First-principles data

## CuSe2Cl6 (space group P-1, triclinic)
r²SCAN+rVV10 results
ΔHf: -0.50 eV per atom

## GeSi2N4 (space group Pm)
HSE06 results
computed widest gap in the density of states around EF: 5.085 eV
computed energy gap between occupied and unoccupied states: 5.085 eV

## BaHg2P2 (space group I41/amd)
r2SCAN results
crystallographic density Dx: 6.51 g/cc
formation energy ΔEcp relative to the most competing phases: 28 meV per atom
cohesive energy: 2.52 eV per atom

## ordered Cd0.875Hg0.125Te (space group Cm, monoclinic)
PBEsol+D3 results
hole effective mass (harmonic mean over directions): 0.147 m₀

## Cs2TiVBr6 (space group P-3m1)
r²SCAN+U results
remark: the magnetic order is undecided
max. atomic moment: 2.58 Bohr magnetons
μ0M: 0.00 T
energy change from FM to the most stable non-FM ordering: 0.0 meV per magnetic atom

## Ga2PSb (space group P3m1), on the lattice of In2PSb
PBEsol results
B0: 19 GPa

## VCrF6 (space group R-3, rhombohedral)
r2SCAN results
crystallographic density Dx: 3.77 g/cc
cohesive energy: 4.87 eV per atom

## Na2TiO3 (space group P-1)
HSE06 results
static dielectric constant: 24.6

## Al5LiK4Te10 (space group I-4, tetragonal)
HSEsol results
magnetization M: 0.00 μB per atom

## hcp Y (space group P63/mmc)
r2SCAN results
near-Fermi-level density of states (DOS, window half-width ≈ 0.2 eV): 1.811 states/eV per atom
Fermi velocity averaged over the Fermi surface: 2.826 10⁵ m/s

## Al, (10-10)-cut slab, approx. thickness 7 Å, Ni instead of the outermost Al
RPBE results
remark: doubtful
near-Fermi-level density of states (DOS, window half-width ≈ 0.2 eV): 0.383 states/eV per atom

## TmOI (space group P4/nmm, tetragonal)
vdW-DF-cx results
atomic volume: 22.4 A^3/atom
experiment: volume = 23.22 Å³/atom (diffraction)

## L10 AuAg (space group P4/mmm), +1% biaxial strain in the (100) plane
EAM (force field) results
remark: without LO-TO splitting
highest optical phonon frequency at Γ: 152 cm⁻¹

## ordered In0.5Al0.5P (space group P3m1, trigonal)
PBEsol results
hole effective mass (harmonic mean over directions): 0.294 m₀
G_VRH: 37.10 GPa
Young's modulus (Voigt–Reuss–Hill average): 95.68 GPa
elastic stiffness constant C11: 128.8 GPa
elastic stiffness constant C12: 53.98 GPa

## Mn2CaP2 (space group P-3m1, trigonal)
HSE06+D3 results
max. atomic moment: 4.13 Bohr magnetons
μ0M: 0.00 T
experiment: ordered moment = 4.2 μB (for Mn, give or take 0.5, at a low temperature, by neutron diffraction, on a single crystal)

## Be2LiBS4 (space group Pmn21, orthorhombic)
PBEsol results
ΔHf: -0.95 eV per atom